When Cu₃SeF₈ (C222) is calculated with PBEsol+DMFT, the electronic heat capacity coefficient γ is 45.01 mJ/(mol K²).
We ran PBEsol+DMFT on TiMoCo₃Pt₃ (P4̄m2) (biaxial ε_∥ = -2.25%, (001) plane) and found that its electronic heat capacity coefficient γ is 46.672 mJ/(mol K²).
We ran PBEsol+DMFT on V₂Cu (Fmmm) (biaxial ε_∥ = +0.8%, (001) plane) and found that its electronic heat capacity coefficient γ is 7.812 mJ/(mol K²).
We ran PBEsol+DMFT on a (100) slab of CaCo₂SiP (I4mm) (3.8 Å thick layer) and found that its electronic heat capacity coefficient γ is 11.375 mJ/(mol K²).
We ran PBEsol+DMFT on VTe2 (P63mc) and found that its electronic heat capacity coefficient γ is 17.163 mJ/(mol K²).
We ran PBEsol+DMFT on Y₃Fe₂Au (P4/mmm) (remark: doubtful: the cell's symmetry or starting geometry may have kept it from a lower structure) and found that its electronic heat capacity coefficient γ is 109.92 mJ/(mol K²).
We ran PBEsol+DMFT on Hf₃TiCN₃ (Pmmm) and found that its electronic heat capacity coefficient γ is 7.888 mJ/(mol K²).
When Ti₂InN (R3m) is calculated with PBEsol+DMFT, the electronic heat capacity coefficient γ is 6.516 mJ/(mol K²).
When Cr₂CN (C2/m) (2:2 superlattice) is calculated with PBEsol+DMFT, the electronic heat capacity coefficient γ is 7.536 mJ/(mol K²).
We ran PBEsol+DMFT on ScRuP (P6̄2m) and found that its electronic heat capacity coefficient γ is 2.340 mJ/(mol K²).
When CoPt₂ (P6̄2m) is calculated with PBEsol+DMFT, the electronic heat capacity coefficient γ is 43.20 mJ/(mol K²).
When a (100) slab of Mn₃Si (trimanganese silicide) (Pmmn) (8.2 Å thick layer) is calculated with PBEsol+DMFT, the electronic heat capacity coefficient γ is 34.860 mJ/(mol K²).
We ran PBEsol+DMFT on Nb₆Fe₇ (R3̄m) (using the Nb₆V₇ cell parameters) and found that its electronic heat capacity coefficient γ is 151.3 mJ/(mol K²).
We ran PBEsol+DMFT on Os₄FeGa₅ (P4/mmm) (biaxial ε_∥ = -1.6%, (110) plane) and found that its electronic heat capacity coefficient γ is 26.05 mJ/(mol K²).
We ran PBEsol+DMFT on V₂NiAl₂B₂ (Cmmm) (biaxial ε_∥ = -2%, (001) plane) and found that its electronic heat capacity coefficient γ is 11.522 mJ/(mol K²).
When a (100)-oriented film of RhCo₂Pt (~7 Å thick, outermost Co replaced by Al) is calculated with PBEsol+DMFT, the electronic heat capacity coefficient γ is 41.84 mJ/(mol K²).
When Fe3B (Pnma) (+0.5% uniaxial strain along [001]) is calculated with PBEsol+DMFT, the electronic heat capacity coefficient γ is 44.16 mJ/(mol K²).
We ran PBEsol+DMFT on Zr₂Co (I4/mcm) and found that its electronic heat capacity coefficient γ is 8.970 mJ/(mol K²). As measured, it has a Sommerfeld coefficient of 27.99 mJ/(mol K²) (at a low temperature, by calorimetry).
When Ni₄AuAl₃ (P4/mmm) is calculated with PBEsol+DMFT, the electronic heat capacity coefficient γ is 10.840 mJ/(mol K²).
We ran PBEsol+DMFT on NiSiP2 (P-4m2) (P-4m2 order) and found that its electronic heat capacity coefficient γ is 4.744 mJ/(mol K²).
When Fe₂CdSi (P4/mmm) is calculated with PBEsol+DMFT, the electronic heat capacity coefficient γ is 41.48 mJ/(mol K²).
When Hf₃Zr₃CoSb₂ (P6̄2m) is calculated with PBEsol+DMFT, the electronic heat capacity coefficient γ is 17.037 mJ/(mol K²).
When ZrNbCrC (P6̄m2) is calculated with PBEsol+DMFT, the electronic heat capacity coefficient γ is 18.592 mJ/(mol K²).
When RuCuAl3 (I4mm) is calculated with PBEsol+DMFT, the electronic heat capacity coefficient γ is 3.115 mJ/(mol K²).
We ran PBEsol+DMFT on MgNiPtZn (F4̄3m) and found that its electronic heat capacity coefficient γ is 5.560 mJ/(mol K²).
We ran PBEsol+DMFT on Ti₆Co₅Ir (Immm) (+1% axial strain in the [010] direction) and found that its electronic heat capacity coefficient γ is 57.13 mJ/(mol K²).
When LiRh₂Ga (Fm3̄m) (using the LiRh₂Al cell parameters) is calculated with PBEsol+DMFT, the electronic heat capacity coefficient γ is 4.732 mJ/(mol K²).
We ran PBEsol+DMFT on VMn₂Ga (P4/mmm) and found that its electronic heat capacity coefficient γ is 69.00 mJ/(mol K²).
We ran PBEsol+DMFT on TiCo₂Al₂ (R3m) (-3% strain along [0001], no Poisson relaxation) and found that its electronic heat capacity coefficient γ is 23.270 mJ/(mol K²).
When TiCoIrAl (Pmmm) (on the lattice of TiCoNiAl) is calculated with PBEsol+DMFT, the electronic heat capacity coefficient γ is 10.636 mJ/(mol K²).
When the (11-20) surface of V2CS (R-3m) (6.1 Å film) is calculated with PBEsol+DMFT, the electronic heat capacity coefficient γ is 16.084 mJ/(mol K²).
When Cs₂RhI₅ (P4/mmm) is calculated with PBEsol+DMFT, the electronic heat capacity coefficient γ is 8.720 mJ/(mol K²).